First-principles data

- Ca2LaCu2GaO7 in No. 46: r2SCAN average volume per atom 12.8 Å^3/atom
- C14 Laves phase NbFe2 in P63/mmc: r2SCAN average volume per atom 13.7 Å^3/atom
- YInCl4 in C2/c: r2SCAN+rVV10 average volume per atom 29.0 Å^3/atom
- GeSb in C2/m: r2SCAN+rVV10 average volume per atom 28.2 Å^3/atom
- sodium niobate (NaNbO3) in No. 99: r2SCAN average volume per atom 12.4 Å^3/atom [measured: NaNbO3 (Pbcm): volume 11.88 Å³/atom (diffraction)]
- CsYCdBr6 in No. 149: r2SCAN+rVV10 average volume per atom 39.5 Å^3/atom
- VFe3O6 in No. 146: r2SCAN (remark: not the ground state; doubtful) average volume per atom 10.1 Å^3/atom
- Fe13Ga3 in No. 38: r2SCAN average volume per atom 12.1 Å^3/atom
- LaPtAl in C2/m: r2SCAN average volume per atom 23.4 Å^3/atom
- ScAgCdP2 in No. 156: r2SCAN average volume per atom 19.4 Å^3/atom
- IrSb in No. 186: r2SCAN+SOC average volume per atom 24.9 Å^3/atom
- ErMn2Si2 in No. 139: r2SCAN average volume per atom 15.5 Å^3/atom
- Ba3PdSe4 in Pmmm: r2SCAN+rVV10 average volume per atom 31.6 Å^3/atom
- KAuO in No. 139: r2SCAN+rVV10 average volume per atom 21.1 Å^3/atom
- Ag3Se2 in No. 43: r2SCAN average volume per atom 22.2 Å^3/atom
- TiSn in No. 191: r2SCAN average volume per atom 22.7 Å^3/atom
- In3P2As in C2: PBEsol average volume per atom 26.3 Å^3/atom
- V3Si0.25Ga0.75 in No. 223, disordered solid solution: r2SCAN average volume per atom 13.5 Å^3/atom
- YAgGa3 in I-4m2: r2SCAN average volume per atom 19.0 Å^3/atom
- KBe4Sb3 in No. 123: PBEsol average volume per atom 21.2 Å^3/atom
- Au4In4SnBi3 in No. 6: r2SCAN average volume per atom 26.1 Å^3/atom
- La2MnO5 in P21/c: r2SCAN+U average volume per atom 12.6 Å^3/atom
- Mg3ZnY2Si4 in No. 69: PBEsol average volume per atom 19.0 Å^3/atom
- Pd2AgSn in No. 225: r2SCAN average volume per atom 16.7 Å^3/atom
- CoNiB2 in Amm2: HSE06 average volume per atom 7.6 Å^3/atom
- ordered Cd0.5Zn0.5S in No. 26: r2SCAN average volume per atom 22.3 Å^3/atom
- LaMg8Ag4 in No. 139: r2SCAN average volume per atom 21.2 Å^3/atom
- V9O17 in P-1: r2SCAN average volume per atom 9.9 Å^3/atom [measured: volume 9.96 Å³/atom (diffraction)]
- Cu2IrO5 in No. 15: r2SCAN average volume per atom 10.3 Å^3/atom
- Na2LiAlAs2 in No. 64: r2SCAN average volume per atom 20.5 Å^3/atom
- Ca3Zn6Sn5 in No. 59: r2SCAN average volume per atom 22.5 Å^3/atom
- C6H14Cl5MoN2O2 in P-1: r2SCAN+rVV10 average volume per atom 11.8 Å^3/atom [measured: volume 12.09 Å³/atom (100 K, diffraction)]